Computed values

Task: estimate the DFT-r2SCAN result for F2 S2 Zn3 in I-4m2.
Answer: density ρ 4.20 g/cc, ΔE vs. competing phases 32 meV/atom and cohesive energy (E_coh) 3.37 eV per atom

Task: estimate the r2SCAN+rVV10 result for K1 O3 Os1 in Fd-3m.
Answer: computed band gap Eg 0.5 eV

Task: estimate the DFT-PBEsol result for Mg3ZnO4 in Pm-3m (-2% biaxial strain in the (001) plane).
Answer: density ρ 4.550 g/cc, average nearest-neighbour interatomic distance 2.072 Å, distance from oxygen to the closest atom in its first coordination shell 2.072 Å, longest O bond length in the first coordination shell 2.149 Å and out-of-plane strain ε⊥ for the (001) orientation 1.599 %

Task: estimate the DFT-r2SCAN result for LuCuTeSe in P3m1.
Answer: density ρ 7.38 g/cc, ΔE vs. competing phases 58 meV/atom and cohesive energy (E_coh) 4.42 eV per atom

Q: What does r2SCAN+U, with Eu²⁺ and U = 5 eV give for Br2 Eu3 Ge1 S4 in P31m?
A: The r2SCAN+U band gap including 4f electrons is 1.59 eV.

Task: estimate the MACE-MPA-0 (machine-learned potential) result for a freestanding sheet of ordered GaTe0.5Se0.5 (biaxial strain ε∥ = +1%).
Answer: energy relative to the unstrained structure 1.370 meV/atom and mean in-plane stress (σxx + σyy)/2 (negative in compression) 0.626 N/m

Q: What does DFT-PBEsol give for ordered AlP0.5As0.5 in R-3m?
A: The length of lattice vector a is 3.605 Å, the unit-cell edge length c is 18.12 Å, the density ρ is 3.906 g/cc and the average nearest-neighbour interatomic distance is 2.547 Å.

Q: What does DFT-r2SCAN give for TaVC in P3m1?
A: The density ρ is 10.92 g/cc, the ΔE vs. competing phases is 58 meV/atom, the cohesive energy (E_coh) is 7.32 eV per atom and the density of states at the Fermi level is 0.30 per eV per atom.

Q: What does DFT-PBEsol give for a 2H-Si0.5Ge0.5(10-10) slab (d_slab = 6.8 Å, hydrogen termination)?
A: The surface electron affinity χ is 3.6 eV.

Task: estimate the PBEsol, at 300 K with vibrations result for CaB2C4 in Amm2.
Answer: PBEsol volume at 300 K including vibrational effects 11.33 Å3/atom

Task: estimate the HSE06 with charge correction, band edges from PBE+U corrected to HSE06 result for Sr in 600 nm of Ga19In17N36, doped to 1e17 cm⁻³.
Answer: Et − Ev 0.7970 eV

Task: estimate the DFT-r2SCAN result for Bi1 Ce2 N1 O1 in I-4m2.
Answer: density ρ 8.09 g/cc, ΔE vs. competing phases -4 meV/atom, cohesive energy (E_coh) 5.75 eV per atom and density of states at the Fermi level 0.45 per eV per atom

Task: estimate the DFT-r2SCAN result for a neutral vacancy on the C sublattice (V_C) in H-phase Ti2CS.
Answer: vacancy-induced change in total magnetic moment 0.00 μ_B

Q: What does DFT-PBEsol give for a Ca2 Cl2 Cu1 O2(100) slab in I4/mmm (9.6 Å thick film)?
A: The surface formation energy is 0.9 J/m².

Q: What does r2SCAN+rVV10 give for TlInSe2 in P2/m?
A: The magnetic moment is 0.0 μB/atom.

As measured, C1 Ca1 N2 (R-3m) has a highest zone-centre phonon of 2031 cm⁻¹ (powder, IR absorption).
Q: What does r2SCAN+rVV10 give for C1 Ca1 N2 in R-3m (remark: without LO-TO splitting)?
A: The top zone-centre optical mode is 2073 cm-1.